Simulation summary

Calculations on tetragonal BaLaS₂F (P4/nmm, No. 129) with r²SCAN yield a unit-cell edge length a of 4.227 Å, a c-axis length of 14.60 Å, a mass density of 4.575 g/cm^3 and an average nearest-neighbor distance ⟨dNN⟩ of 2.693 Å. Calculations on cubic Sr₄As₂Te (Fd3̄m, No. 227) with HSE yield a unit-cell edge length a of 13.26 Å. With optB86b-vdW, we obtain for A15 Mo3Si (Pm-3n) a unit-cell edge length a of 4.888 Å. As measured, Mo3Si (Pm-3n) has a = 4.89 Å (cubic). Calculations on tetragonal Co₂B (I4/mcm, No. 140) (+2.4% isotropic strain within the (001) plane) with GGA-PBEsol yield a unit-cell edge length a of 5.019 Å, a c-axis length of 4.068 Å, a mass density of 8.340 g/cm^3, an average nearest-neighbor distance ⟨dNN⟩ of 2.101 Å, a shortest center-to-vertex distance in the B coordination polyhedron of 2.034 Å and a longest B bond length in the first coordination shell of 2.135 Å. In the lab, unstrained Co2B (CuAl2 type (C16), I4/mcm) shows a = 5.01, c = 4.21 Å. In the lab, unstrained Co2B (I4/mcm) shows a density of 8100 kg/m³, or 8.1 g/cm³. With revPBE, we obtain for gadolinium orthoferrite (GdFeO₃) a unit-cell edge length a of 5.709 Å, a unit-cell edge length b of 7.765 Å and a c-axis length of 5.391 Å. Experimentally, GdFeO3 (Pnma) has a = 5.346, b = 5.6, c = 7.662 Å (orthorhombic perovskite, 293 K, Pbnm setting, powder XRD, on the paper's own axes). With r²SCAN, we obtain for a Cd substitutional on In (site 2 of 2) in tetragonal ordered In₀.₈₇₅Al₀.₁₂₅As (I4̄m2, No. 119) (1-in-14 replacement) a unit-cell edge length a of 8.534 Å, a c-axis length of 12.16 Å, a doped-site bond distance d_avg, averaged over the 4 nearest neighbours of 2.615 Å and a change in cell volume per atom of -0.113 %. With GGA-PBEsol, we obtain for Mn2Fe2Co3 (R3m) a unit-cell edge length a of 2.452 Å, a c-axis length of 42.21 Å, a mass density of 9.028 g/cm^3 and an average nearest-neighbor distance ⟨dNN⟩ of 2.435 Å. Calculations on an Ag substitutional on Au (next to 12 Pd) in monoclinic Pd₈Au₃ (C2/m, No. 12) (1-in-9 replacement) with r²SCAN yield a unit-cell edge length a of 8.901 Å, a unit-cell edge length b of 3.945 Å, a c-axis length of 10.12 Å, a doped-site bond distance d_avg, averaged over the 12 nearest neighbours of 2.798 Å and a change in cell volume per atom of -0.075 %. Calculations on wurtzite SiGe (P63mc) with HSE yield a unit-cell edge length a of 3.909 Å, a c-axis length of 6.457 Å, a mass density of 3.914 g/cm^3, an average nearest-neighbor distance ⟨dNN⟩ of 2.399 Å and an average bond length from Ge to its 4 closest atoms of 2.403 Å. With r2SCAN+D3(BJ), we obtain for trigonal HfZr₂Se₃Te₃ (P3m1, No. 156) (at 1.5 GPa) a unit-cell edge length a of 3.816 Å, a c-axis length of 19.08 Å, a mass density of 6.766 g/cm^3, an average nearest-neighbor distance ⟨dNN⟩ of 2.763 Å, a shortest center-to-vertex distance in the Hf coordination polyhedron of 2.677 Å and a longest Hf bond length in the first coordination shell of 2.679 Å. With r²SCAN, we obtain for orthorhombic TiTa₂Ge₆ (C222, No. 21) (+1.6% [001] uniaxial strain) a unit-cell edge length a of 4.923 Å, a unit-cell edge length b of 8.544 Å, a c-axis length of 6.874 Å, a mass density of 9.713 g/cm^3, an average nearest-neighbor distance ⟨dNN⟩ of 2.685 Å and a shortest center-to-vertex distance in the Ge coordination polyhedron of 2.677 Å. Calculations on monoclinic Sn₃Se₄ (C2/m, No. 12) (-2% isotropic strain within the (001) plane) with r²SCAN yield a unit-cell edge length a of 15.18 Å, a unit-cell edge length b of 3.948 Å, a c-axis length of 7.153 Å, a mass density of 5.790 g/cm^3, an average nearest-neighbor distance ⟨dNN⟩ of 2.797 Å and a shortest center-to-vertex distance in the Se coordination polyhedron of 2.768 Å.